## La₄In₂O (space group I4/mmm, #139)
MACE-MPA-0 (machine-learned potential) results
formation energy from the elements: -1.1 eV/atom

## Li₂TlAsSe₄ (space group I-42m, #121)
SevenNet-0 (machine-learned potential) results
remark: doubtful: it relaxed to a cell whose proportions differ from the given one's by over 8%
formation energy from the elements: -0.6 eV/atom

## YMg₂Ir (space group Pnma, #62)
r²SCAN results
formation energy from the elements: -0.5 eV/atom

## TaPt₂S₃Se₃ (space group Cm, #8)
vdW-DF-C09 results
remark: doubtful: it includes the strain energy of another functional's geometry
formation energy from the elements: -0.6 eV/atom

## ordered Hf₁.₅Zr₀.₅Fe₂Cu (space group P1, #1)
LDA results
remark: doubtful: it includes the strain energy of another functional's geometry
formation energy from the elements: -0.2 eV/atom

## PdZn₂ (space group C2/c, #15)
r²SCAN results
formation energy from the elements: -0.4 eV/atom

## Ga₇N₂P₂Sb₃ (space group R3m, #160)
WC results
remark: doubtful: it includes the strain energy of another functional's geometry
formation energy from the elements: 0.0 eV/atom

## Ba2Zn3In4Ga (space group P-4m2)
r²SCAN results
formation energy from the elements: -0.4 eV/atom

## IrCo₄Ni₃ (space group P3m1, #156)
vdW-DF results
remark: doubtful: it includes the strain energy of another functional's geometry
formation energy from the elements: 0.1 eV/atom

## TaNb2N4 (space group P4/mmm)
GGA-PBEsol results
formation energy from the elements: -1.1 eV/atom

## In4Sn3O12 (space group P-1)
r²SCAN results
formation energy from the elements: -1.8 eV/atom

## LiAgO₂ (space group Pmna, #53)
MACE-MPA-0 (machine-learned potential) results
formation energy from the elements: -0.9 eV/atom

## La3CoIn3Ge2 (space group P-62m)
r²SCAN results
formation energy from the elements: -0.7 eV/atom

## lutetium nickel borocarbide (space group I4/mmm, #139)
r2SCAN0 results
formation energy from the elements: -0.5 eV/atom

## VCu3 (space group Pm-3m)
MS1 results
formation energy from the elements: 0.1 eV/atom

## Cu₂PtGa (space group Pmmn, #59)
r²SCAN results
formation energy from the elements: -0.3 eV/atom

## CaLaPt2 (space group Amm2)
r²SCAN results
formation energy from the elements: -1.1 eV/atom

## KVI₄ (space group P-1, #2)
r2SCAN+U+rVV10 results
formation energy from the elements: -0.9 eV/atom

## β-stannous fluoride (space group P2₁2₁2₁, #19)
r²SCAN results
formation energy from the elements: -2.4 eV/atom
experiment: SnF2 (C2/c): formation enthalpy -672.1 kJ/mol (at 298 K, by solution calorimetry)

## CsScTe₂ (space group R3m, #160)
r²SCAN results
formation energy from the elements: -1.5 eV/atom

## Ga₄N₃As (space group Pmm2, #25)
optB88-vdW results
formation energy from the elements: -0.3 eV/atom

## MoPt9Cu2 (space group P4/mmm)
r²SCAN results
formation energy from the elements: -0.2 eV/atom

## Hf₆C₄As (space group Cmcm, #63)
r²SCAN results
formation energy from the elements: -1.1 eV/atom

## MgS₂ (space group Pa-3, #205)
r2SCANh results
formation energy from the elements: -1.1 eV/atom

## CaNdInBr₆ (space group P-31c, #163)
r2SCAN+rVV10 results
formation energy from the elements: -1.9 eV/atom

## Ti₃VC₂Ge₂ (space group P3m1, #156)
GGA-PBEsol results
formation energy from the elements: -0.8 eV/atom

## TaMoCN (space group R-3m, #166)
r²SCAN results
formation energy from the elements: -0.5 eV/atom

## ScMg₃Au₂ (space group Pmc2₁, #26)
r²SCAN results
formation energy from the elements: -0.6 eV/atom

## Ba2MgAs2 (space group P21/c)
r2SCAN+rVV10 results
formation energy from the elements: -1.3 eV/atom

## Sr₂PtZn₄Ga₃ (space group P-4m2, #115)
r²SCAN results
formation energy from the elements: -0.5 eV/atom

## MgV₂Te₄ (space group C2/m, #12)
SOGGA results
formation energy from the elements: -0.4 eV/atom

## Sc₅Ni₂Ir (space group I4/mcm, #140)
r²SCAN results
formation energy from the elements: -0.6 eV/atom